Computed values

Task: estimate the PBE result for cubic BaSnO3 (Pm-3m) (+2.4% biaxial strain in the (110) plane, other dimensions held).
Answer: lowest Γ-point phonon frequency excluding acoustic modes (imaginary reported as negative) 94.02 cm⁻¹

Q: What does PBEsol give for hexagonal RuLaSi (P63/mmc)?
A: The (ρλ)_c is 14.41 10⁻¹⁶ Ω m².

Q: What does LDA give for tetragonal InSc2N3 (I4/mmm) (ε_biax = +1.5% in the (001) plane, all other strains zero) (remark: doubtful)?
A: The hole effective mass (harmonic mean over directions) is 0.371 m0.

Task: estimate the r2SCAN+U result for tetragonal NiCs4OF4 (I4/mmm).
Answer: calculated band gap E_g 2.03 eV

Q: What does PET-OMat-S (machine-learned potential) give for rhombohedral HfSiC2 (R3m)?
A: The lowest Γ-point phonon frequency excluding acoustic modes (imaginary reported as negative) is 127.9 cm⁻¹.

Task: estimate the r2SCAN result for tetragonal Tl4SiO4 (I41/a).
Answer: ρ_calc 7.34 g/cc, energy relative to competing phases 20 meV per atom and cohesive energy 4.23 eV per atom

Q: What does r2SCAN give for LiMnAs (P-62m)?
A: The atomic volume is 16.9 Å³/atom.
When LiMnAs (P4/nmm) is measured, the volume is 18.72 Å³/atom (diffraction).

Task: estimate the r2SCAN result for hexagonal CuLaSi (P63/mmc).
Answer: enthalpy of formation -0.67 eV per atom

Q: What does r2SCAN+D4 give for tetragonal ScOI (P4/nmm)?
A: The net spin moment is 0.00 μB per atom.

Task: estimate the rev-vdW-DF2 result for monoclinic Mn2P2As3Br2Cl (Cm).
Answer: net spin moment 0.87 μB per atom

Q: What does r2SCAN+rVV10 give for triclinic Pr5C2Cl9 (P-1)?
A: The atomic volume is 23.8 Å³/atom.
In experiments on it, the volume is 23.61 Å³/atom (diffraction).

Q: What does r2SCAN give for orthorhombic Mo2ZrO8 (Pmn21)?
A: The ρ_calc is 3.42 g/cc, the energy relative to competing phases is 8 meV per atom and the cohesive energy is 6.13 eV per atom.
Experiment gives Mo2ZrO8 (phase not stated) a density of 3.9 g/cm³.

Task: estimate the r2SCAN result for tetragonal Ir3Ni (P4/mmm).
Answer: (ρλ)_avg over directions 4.936 10⁻¹⁶ Ω m², (ρλ)_ab 4.668 10⁻¹⁶ Ω m², (ρλ)_c 5.575 10⁻¹⁶ Ω m², Poisson's ratio ν_H in the Hill approximation 0.257, longitudinal wave speed c_L in a polycrystal 5.467 km/s and aggregate shear-wave velocity V_S 3.127 km/s

Q: What does r2SCAN+rVV10 give for Gd2SnSe2I4 (P-3m1)?
A: The net spin moment is 0.00 μB per atom.

Q: What does r2SCAN give for Os4Pt4In2P (P4/mmm)?
A: The net spin moment is 0.00 μB per atom.

Q: What does PBE+D3 give for a sheet of Zn2PI (two layers, turned 180°, I over I)?
A: The bilayer binding energy is 0.293 J/m².

Task: estimate the PET-OMAD-S (machine-learned potential) result for rock-salt LiBr (Fm-3m).
Answer: VRH shear modulus G 19.05 GPa, Young's modulus E in the Hill approximation 47.12 GPa, C11 53.90 GPa, C12 17.79 GPa, C44 19.74 GPa and Poisson's ratio ν_H in the Hill approximation 0.237
When it is measured, the shear modulus is 14.7 GPa (rock salt, 300 K, Hill average of single-crystal elastic constants, ultrasonic pulse), the Young's modulus is 37.67 GPa (NaCl structure, polycrystal, 298 K, Voigt-Reuss-Hill average of single-crystal constants, from single-crystal elastic constants), the C11 is 39.4 GPa (single crystal, 298 K), the C12 is 18.8 GPa (single crystal, 298 K), the C44 is 19.1 GPa (single crystal, 298 K) and the Poisson's ratio is 0.255 (NaCl structure, polycrystal, 298 K, Voigt-Reuss-Hill average of single-crystal constants, from single-crystal elastic constants).

Task: estimate the r2SCAN result for monoclinic AlGaGeO5 (Cc).
Answer: ρ_calc 5.53 g/cc, energy relative to competing phases 31 meV per atom and cohesive energy 5.41 eV per atom

Task: estimate the PBEsol result for B2 AlRu (P = 10 GPa).
Answer: ρ(300 K) 5.8 μΩ cm
As measured, AlRu (Pm-3m) at ambient pressure has a resistivity of 14.3 μΩ cm (polycrystal, 300 K, van der Pauw).

Q: What does MACE-MPA-0+D3(BJ) (machine-learned potential) give for a two-dimensional (2D) nanosheet of rhombohedral Bi2Te3 (R-3m) (2L)?
A: The energy of cleavage is 0.48 J/m².

Task: estimate the PBE result for α-Sn (Fd-3m) (remark: doubtful).
Answer: mean density of states in a window of roughly ±0.2 eV centred on E_F 0.078 states/eV per atom

Task: estimate the WC result for tetragonal ordered Ga0.5Al0.5P (P-4m2).
Answer: atomic volume 20.6 Å³/atom

Q: What does optB88-vdW give for monoclinic NbTiSe3S3 (Pm)?
A: The atomic volume is 20.1 Å³/atom.

Q: What does r2SCAN+D4 give for tetragonal AlAuTe2 (I-42d)?
A: The atomic volume is 29.6 Å³/atom.